First-principles data

r2SCAN meta-GGA run on In6PAs3Sb2 [P3m1] (remark: metallic, and in good metals electrons carry most of the heat; the lattice part leaves out scattering by electrons, so may be too high) finished: min. optical phonon freq. at Γ (imag. as negative) = 25.59 cm^-1, directionally averaged lattice thermal conductivity κL at 300 K = 11.43 W/mK, lattice contribution to the thermal conductivity normal to the c axis at 300 K = 12.73 W/mK, direction-averaged lattice contribution to the thermal conductivity at 300 K with every element isotopically pure = 11.47 W/mK
r2SCAN meta-GGA run on BaNbO2(AsO4) [P21/c] finished: CBM effective mass = 10.00 m0
dielectric-dependent PBE0 run on amorphous La0.7Al0.3O1.5 on SiGe3 (remark: a learned potential made the glass; this method failed its lab check) finished: computed gate dielectric bandgap = 5.506 eV
r2SCAN meta-GGA run on Bi2Cu2O2SeS [P4mm] finished: energy separation between the two highest valence bands = 0.00 eV
r2SCAN meta-GGA run on La2IrAu [P21/m] finished: enthalpy of formation = -0.88 eV per atom
r2SCAN+D3(BJ)-ATM run on RbK2NaBr4 [P2/m], -1.5% (001) biaxial strain finished: min. optical phonon freq. at Γ (imag. as negative) = 38.18 cm^-1, mean high-frequency relative permittivity = 2.539, orientationally averaged refractive index in the long-wavelength limit = 1.593
r2SCAN+rVV10 run on Ba8As5S [I-4] finished: nearest-neighbour Ba–S distance = 3.24 Å, nearest-neighbour Ba–As distance = 3.27 Å
r2SCAN meta-GGA run on Li4Pa3HfSe8 [R-3m] finished: orbital-resolved DOS at EF for Pa 6d (eV⁻¹ per Pa atom) = 0.39, orbital-resolved DOS at EF for Pa 5f (eV⁻¹ per Pa atom) = 0.80, orbital-resolved DOS at EF for Hf 5d (eV⁻¹ per Hf atom) = 1.28, orbital-resolved DOS at EF for Se 4p (eV⁻¹ per Se atom) = 0.048
r2SCAN meta-GGA run on SrCaNi4Ge2 [P-6m2] finished: nearest-neighbour Ni–Ge distance = 2.38 Å, nearest-neighbour Ca–Ni distance = 2.80 Å, nearest-neighbour Sr–Ni distance = 2.98 Å
r2SCAN+D3(BJ) run on Ba4Nb2O9 [P63/m] finished: V/N = 17.5 Å3/atom
BLYP run on c-boron phosphide, -2% (110) biaxial strain finished: V/N = 11.8 Å3/atom [experimental value: unstrained BP (F-43m): volume 11.68 Å³/atom (diffraction)]
r2SCAN meta-GGA run on La5RuSn2(110) slab [Pbam], terminated by a half layer of La, with Sn beneath finished: specific surface energy = 0.96 J/m²
r2SCAN meta-GGA run on Ag5As [Cmmm] finished: reflectivity at 450 nm = 56 %, reflectivity at 550 nm = 65 %, reflectivity at 633 nm = 67 %, reflectivity at 650 nm = 68 %
r2SCAN meta-GGA run on Au2InSn [Pmmn] finished: bare intraband plasma frequency ħω_p = 6.36 eV, minimum unscreened ħω_p over polarizations = 5.83 eV, energy of the lowest plasmon mode = 10.01 eV, −ε1/ε2 at 633 nm = 0.88, solar absorptance of an opaque sample = 23 %, T_lum (film thickness 10 nm) = 17 %
DFT (PBEsol) run on zinc telluride (ZnTe) [P6422], strained +4.5% in shear between [0001] and [1-100] finished: min. optical phonon freq. at Γ (imag. as negative) = 42.74 cm^-1
r2SCAN+rVV10 with HSE06 band edges run on Cd5SeS4 [R3m], Se_Cd defect, 3a site at (0, 0, 0.8) (remark: further charges may be stable) finished: number of unpaired electrons per defect of charge +1 = 1, number of unpaired electrons per defect of charge 0 = 0.00, number of unpaired electrons per defect of charge -1 = 1, number of unpaired electrons per defect of charge -2 = 0.00
r2SCAN+rVV10 run on film of LaRh2 (100) on cubic C (100) finished: shortest interatomic distance across the interface = 1.91 Å
r2SCAN meta-GGA run on Nb10Ga6N [P-31m] finished: bare intraband plasma frequency ħω_p = 2.87 eV, minimum unscreened ħω_p over polarizations = 1.91 eV, energy of the lowest plasmon mode = 19.35 eV, solar absorptance of an opaque sample = 43 %, T_lum (film thickness 10 nm) = 19 %, width of the hyperbolic region = 0.00 eV
HSE06 hybrid DFT run on Rb3OsBr2F6 [P-3m1] finished: computed minimum vertical gap between the valence and conduction bands = 2.82 eV
r2SCAN+U run on La5W2O12 [C2/m] finished: μ_W = 0.19 Bohr magnetons
DFT (PBEsol) run on Na2CuBi [Cmcm] finished: min. optical phonon freq. at Γ (imag. as negative) = 56.23 cm^-1
r2SCAN meta-GGA run on Na3In3TeS8 [R-3m] finished: energy above the ground-state hull = 20 meV atom⁻¹, atomisation energy per atom = 3.29 eV per atom, density = 3.92 g/cm³, ΔHf (incl. SOC) = -0.862 eV per atom
PBEsol + spin-orbit coupling run on VWMo2 [Fm-3m] finished: plasma frequency ωp = 7.4 eV, r.m.s. band velocity at the Fermi level = 0.80 ×10⁶ m/s, D(EF) including both spins = 0.49 per eV per atom, EPC constant λ = 0.24, λtr = 0.23, λtr-weighted median phonon energy = 28 meV
r2SCAN+rVV10 run on C4H12N2O10Se2V2 [P21/c] finished: in-plane electron effective mass = 9.8 m0, electron effective mass mn* (density of states) = 16 m0, effective conduction band density of states (300 K) = 1.6e+21 cm⁻³, energy difference between the first and second conduction bands = 0.00 eV, hole effective mass = 3.7 m0, in-plane hole mass = 2.5 m0